Computed values

RbVO$_{2}$(IO$_{3}$)$_{2}$ (P$\bar{1}$), T/K = 300
functional: r²SCAN
a-axis κ$_{ph}$ within one 100 nm crystallite: 1.1 W/m-K
lattice thermal conductivity along the b axis within a single 100 nm grain: 0.84 W/m-K
single-grain lattice thermal conductivity κ$_{l}$ (c axis, 100 nm grain): 0.48 W/m-K

BaCu (R-3m), (11-20) surface, 6.6 Å film
functional: SG4
work function Φ: 2.40 eV
experiment: BaCu (P63/mmc): work function 2.5 eV

In$_{2}$RhS$_{4}$ (Imma)
functional: r²SCAN
theoretical bandgap energy: 0.00 eV

La$_{2}$Ni$_{2}$SnSiN$_{2}$ (P2$_{1}$/m), SL with (m, n) = (2, 2)
functional: PBEsol+DMFT
maximum dynamically screened moment of a d shell in the paramagnetic state: 0.063 Bohr magnetons
largest instantaneous d-electron local moment: 0.985 Bohr magnetons
effective mass enhancement: 1.157

CrTe$_{2}$ (chromium ditelluride) (P6$_{3}$mc)
functional: r2SCAN+rVV10
E$_{f}$: -0.35 eV atom⁻¹

SnTe (Pnma), Sb on Sn's site
functional: r2SCAN+rVV10 with HSE06 band edges
(0/+) charge transition level above the VBM: 0.46 eV
(0/+) charge transition level below the CBM: 0.00 eV

Sr3Pt2Ga4 (C2/m)
functional: r²SCAN
dip position in the reflection spectrum: 720 nm
minimum reflectance of the dip: 58 %

Ta$_{2}$S (P4/nmm)
functional: r2SCAN+rVV10
DOS(E$_{F}$): 0.61 per eV per atom